DFT results

* LaCuW2O8 (P-1): r2SCAN bulk elastic modulus 94 GPa
* ScFe3Ge2 (P63/mmc): r2SCAN bulk elastic modulus 109 GPa
* SrRu4O12 (Im-3): r2SCAN bulk elastic modulus 103 GPa
* dolomite-type SrSn(BO3)2: r2SCAN bulk elastic modulus 118 GPa
* La2FeIr4Ge3 (P-4m2): r2SCAN bulk elastic modulus 161 GPa
* TiRu2Ni (P4/mmm): PBEsol bulk elastic modulus 255 GPa
* Sr2Mg5In5 (Pmmm): r2SCAN bulk elastic modulus 38 GPa
* BaCdSiS4 (Ama2): r2SCAN+rVV10 bulk elastic modulus 39 GPa
* MnZrO4 (P2/c): r2SCAN+U bulk elastic modulus 197 GPa
* CaNiSi2O6 (C2/c): r2SCAN+U bulk elastic modulus 125 GPa; vs observed: bulk modulus 124 GPa (single crystal, single-crystal X-ray P-V data to 7.76 GPa)
* NbPt2Al (P4/mmm): HSE06 bulk elastic modulus 232 GPa
* Ag4HgSi2S7 (Cc): r2SCAN bulk elastic modulus 53 GPa
* C20H12CuN2O4 (C2/c): r2SCAN+rVV10 bulk elastic modulus 24 GPa
* Zr2Nb2C3 (C2/m): r2SCAN bulk elastic modulus 206 GPa
* Pb2SnSSe2 (P-3m1): PET-MAD-S 1.6 (machine-learned potential) bulk elastic modulus 51 GPa
* AgMnFeO4 (P2/c): r2SCAN+U bulk elastic modulus 103 GPa